Computed values

| formula | space group | case | theory | remark | result | lab value |
|---|---|---|---|---|---|---|
| ZrK2S2F2 | C2/m | - | r2SCAN+rVV10 | - | magnetization M 0.0 μ_B/atom | - |
| NiHfS2 | P63mc | temperature: 600, doping: 21 | DFT-r2SCAN | - | electron transport effective mass at 600 K and a carrier density of 10²¹ cm⁻³ 1.25 m_e; n-type Fermi surface complexity factor Nv*K* (10²¹ cm⁻³, 600 K) 5.1; (S²σ)_max for electron doping along the highest-PF axis (CRTA, τ = 10 fs, T = 600 K) 71.8 μW/(cm K²); inertial (conductivity) effective mass at 10²¹ holes/cm³ and 600 K 0.84 m_e; Nv*K* (p = 10²¹ cm⁻³, T = 600 K) 0.6; maximum p-type power factor along the best axis at 600 K (τ = 10 fs) 13.8 μW/(cm K²) | - |
| carobbiite (potassium fluoride) | - | at 3 GPa | DFT-PBEsol | - | lattice parameter along the a axis 5.171 Å; density 2.790 g/cm^3; average distance from each atom to its closest neighbor 2.586 Å; min. F–1NN distance 2.586 Å; d_max from F to its first coordination shell 2.586 Å; volume change -7.088 % | KF (Fm-3m) at ambient pressure: a = 5.347 Å (298 K); KF (cubic, Fm-3m) at ambient pressure: density = 2.5257 g/cm³ (single crystal, 298 K) |
| MnCl3 (manganese trichloride) | R3 | - | r2SCAN+rVV10 | - | maximum local moment m_max 4.36 μB; saturation magnetisation μ_0M_s 0.00 T; E(lowest non-FM order) − E(FM) -1.9 meV per magnetic atom | - |
| Fe3Ni6Si3O16 | Pmm2 | - | DFT-r2SCAN | the magnetic order is undecided | magnetization M 0.2 μ_B/atom | - |
| ordered Na0.5Li0.5Pb | R-3m | - | r2SCAN with spin-orbit coupling | - | E_inv (r2SCAN, negative for inverted bands) -2.42 eV | - |
| RbSnBr3 | Pnma | - | r2SCAN+rVV10 | - | density 4.12 g/cm^3; energy above the convex hull of competing phases 23 meV atom⁻¹; atomisation energy per atom 3.06 eV per atom | - |
| MoScC2 | Pmmn | - | DFT-r2SCAN | - | ΔEf -0.5 eV per atom | - |
| Cu2MnGeS4 | Pmn21 | - | DFT-r2SCAN | - | maximum local moment m_max 4.16 μB; saturation magnetisation μ_0M_s 0.00 T | ordered moment = 4.3 μB (for Mn, neutron diffraction) |
| (111)-oriented body-centered cubic niobium metal surface | - | 7.6 Å film | optB88-vdW | doubtful: it includes the strain energy of another functional's geometry | surface formation energy 2.5 J/m² | Nb (Im-3m): mean surface energy = 2.1 J/m² (high temperature, near melting point) |
| Al3Ag | Cmmm | - | DFT-PBEsol | - | Debye temperature ΘD from the average sound velocity 339.5 K | - |
| BiPtBa | P6_3/mmc | - | DFT-r2SCAN | - | magnetization M 0.0 μ_B/atom | - |
| Mn3MgSb2 | P4/nmm | - | DFT-r2SCAN | - | density 6.02 g/cm^3; energy above the convex hull of competing phases 22 meV atom⁻¹; atomisation energy per atom 2.98 eV per atom; density of states at the Fermi level 0.31 per eV per atom | - |
| K2Te (dipotassium telluride) | Fm-3m | - | DFT-PBEsol | - | volume 44 Å³/atom | volume = 45.15 Å³/atom (diffraction) |
| CdAu | Pmma | on the lattice of MgCd | DFT-PBEsol | - | average distance from each atom to its closest neighbor 2.992 Å; average of the 12 shortest interatomic distances from the Au site 3.073 Å | - |
| MgGaOBr2F | P-1 | - | r2SCAN+rVV10 | - | magnetization M 0.0 μ_B/atom | - |
| LiNaTe | P6_3mc | - | DFT-HSE06 | - | theoretical band gap Eg 2.9 eV | - |
| vacancy-ordered double perovskite cesium hexabromotellurate | Fm-3m | - | r2SCAN+rVV10 | - | volume 36 Å³/atom | volume = 35.71 Å³/atom (diffraction) |
| NO2 | P21/m | - | r2SCAN+D4 | - | ΔEf -0.1 eV per atom | - |
| Cu2CdB2O6 | P21/c | - | DFT-r2SCAN | - | maximum local moment m_max 0.67 μB; saturation magnetisation μ_0M_s 0.00 T; E(lowest non-FM order) − E(FM) -12 meV per magnetic atom | - |
| InGaSe2 | R3m | sheet, 1 layer | PET-OMAD-S+D3(BJ) (machine-learned potential) | - | cleavage energy Ecl 0.5 J/m² | - |
| ZnCl2 (zinc dichloride) | Pnnm | - | DFT-r2SCAN | - | density 3.61 g/cm^3; energy above the convex hull of competing phases 80 meV atom⁻¹; atomisation energy per atom 2.66 eV per atom | ZnCl2 (phase not stated): cohesive energy = 188.6 kcal/mol (298 K, atomization enthalpy); ZnCl2 (tetragonal): density = 2.907 g/cm³ |
| MoK3AsF5 | C2/m | - | r2SCAN+U | - | maximum local moment m_max 1.57 μB; saturation magnetisation μ_0M_s 0.00 T; E(lowest non-FM order) − E(FM) -60 meV per magnetic atom | - |
| BaPt3 | R-3m | (10-14) surface | DFT-r2SCAN | - | surface formation energy 1.1 J/m² | - |